forsterite (Mg2SiO4) (Pnma) by DFT-r2SCAN => average linear thermal expansivity at room temperature 9.3 ×10⁻⁶ K⁻¹, mean CLTE, 300 K to 1000 K 11.3 ×10⁻⁶ K⁻¹, fully quasi-harmonic thermal expansion coefficient at room temperature 9.6 ×10⁻⁶ K⁻¹, thermodynamic Gruneisen parameter (300 K) 1.30, isochoric temperature derivative of pressure at room temperature 3.5 MPa/K, zero-point volume expansion 1.03 % of volume [experimental value: linear thermal expansion coefficient 10 10⁻⁶/K (forsterite, ceramic, 298 to 473 K), Grüneisen parameter 1.18 (thermodynamic gamma)]
ordered In1.75Ga0.25O3 (No. 15) by DFT-r2SCAN => average linear thermal expansivity at room temperature 7.0 ×10⁻⁶ K⁻¹, mean CLTE, 300 K to 1000 K 8.3 ×10⁻⁶ K⁻¹, fully quasi-harmonic thermal expansion coefficient at room temperature 7.2 ×10⁻⁶ K⁻¹, thermodynamic Gruneisen parameter (300 K) 1.37, isochoric temperature derivative of pressure at room temperature 3.5 MPa/K, zero-point volume expansion 0.68 % of volume
SrPd2Si2 (I4/mmm) by DFT-r2SCAN => average linear thermal expansivity at room temperature 13.6 ×10⁻⁶ K⁻¹, fully quasi-harmonic thermal expansion coefficient at room temperature 14.8 ×10⁻⁶ K⁻¹, thermodynamic Gruneisen parameter (300 K) 1.88, isochoric temperature derivative of pressure at room temperature 4.0 MPa/K, zero-point volume expansion 0.54 % of volume, average atomic volume at room temperature 18.77 Å3/atom
In2PtSr (No. 63) by DFT-r2SCAN => average linear thermal expansivity at room temperature 15.4 ×10⁻⁶ K⁻¹, fully quasi-harmonic thermal expansion coefficient at room temperature 17.0 ×10⁻⁶ K⁻¹, electronic contribution to the thermal expansion coefficient 0.1 ×10⁻⁶ K⁻¹, thermodynamic Gruneisen parameter (300 K) 1.54, isochoric temperature derivative of pressure at room temperature 2.6 MPa/K, zero-point volume expansion 0.34 % of volume
ZnS (P3m1) by DFT-r2SCAN => average linear thermal expansivity at room temperature 6.3 ×10⁻⁶ K⁻¹, mean CLTE, 300 K to 1000 K 7.2 ×10⁻⁶ K⁻¹, fully quasi-harmonic thermal expansion coefficient at room temperature 6.5 ×10⁻⁶ K⁻¹, thermodynamic Gruneisen parameter (300 K) 0.76, isochoric temperature derivative of pressure at room temperature 1.5 MPa/K, zero-point volume expansion 0.52 % of volume [experimental value: ZnS (phase not stated): Grüneisen parameter 0.75 (high-temperature value, thermal expansion); ZnS (zincblende, F-43m): linear thermal expansion coefficient 7 10⁻⁶/K]
Bi2SrO6 (No. 162) by DFT-r2SCAN => average linear thermal expansivity at room temperature 7.1 ×10⁻⁶ K⁻¹, mean CLTE, 300 K to 1000 K 8.2 ×10⁻⁶ K⁻¹, fully quasi-harmonic thermal expansion coefficient at room temperature 7.4 ×10⁻⁶ K⁻¹, thermodynamic Gruneisen parameter (300 K) 0.74, isochoric temperature derivative of pressure at room temperature 1.5 MPa/K, zero-point volume expansion 0.59 % of volume
LaPO4 (P21/c) by DFT-r2SCAN => average linear thermal expansivity at room temperature 7.8 ×10⁻⁶ K⁻¹, mean CLTE, 300 K to 1000 K 8.8 ×10⁻⁶ K⁻¹, fully quasi-harmonic thermal expansion coefficient at room temperature 8.1 ×10⁻⁶ K⁻¹, thermodynamic Gruneisen parameter (300 K) 1.18, isochoric temperature derivative of pressure at room temperature 2.6 MPa/K, zero-point volume expansion 0.63 % of volume [experimental value: linear thermal expansion coefficient 10.5 10⁻⁶/K (monazite)]
Ir2Si (No. 62) by DFT-r2SCAN => average linear thermal expansivity at room temperature 7.0 ×10⁻⁶ K⁻¹, mean CLTE, 300 K to 1000 K 7.5 ×10⁻⁶ K⁻¹, fully quasi-harmonic thermal expansion coefficient at room temperature 7.3 ×10⁻⁶ K⁻¹, electronic contribution to the thermal expansion coefficient 0.1 ×10⁻⁶ K⁻¹, thermodynamic Gruneisen parameter (300 K) 2.18, isochoric temperature derivative of pressure at room temperature 6.2 MPa/K [experimental value: linear thermal expansion coefficient 9.37 10⁻⁶/K (powder, 298 to 1373 K, high-temperature X-ray diffraction)]
RhMg2 (No. 139) by DFT-r2SCAN => average linear thermal expansivity at room temperature 11.3 ×10⁻⁶ K⁻¹, mean CLTE, 300 K to 1000 K 12.3 ×10⁻⁶ K⁻¹, fully quasi-harmonic thermal expansion coefficient at room temperature 11.8 ×10⁻⁶ K⁻¹, electronic contribution to the thermal expansion coefficient 0.1 ×10⁻⁶ K⁻¹, thermodynamic Gruneisen parameter (300 K) 0.91, isochoric temperature derivative of pressure at room temperature 2.0 MPa/K
D019 Fe3Sn (P63/mmc) by DFT-r2SCAN => average linear thermal expansivity at room temperature 15.4 ×10⁻⁶ K⁻¹, fully quasi-harmonic thermal expansion coefficient at room temperature 17.7 ×10⁻⁶ K⁻¹, thermodynamic Gruneisen parameter (300 K) 1.90, isochoric temperature derivative of pressure at room temperature 5.3 MPa/K, zero-point volume expansion 0.54 % of volume, average atomic volume at room temperature 14.38 Å3/atom [experimental value: volume 13.98 Å³/atom (diffraction)]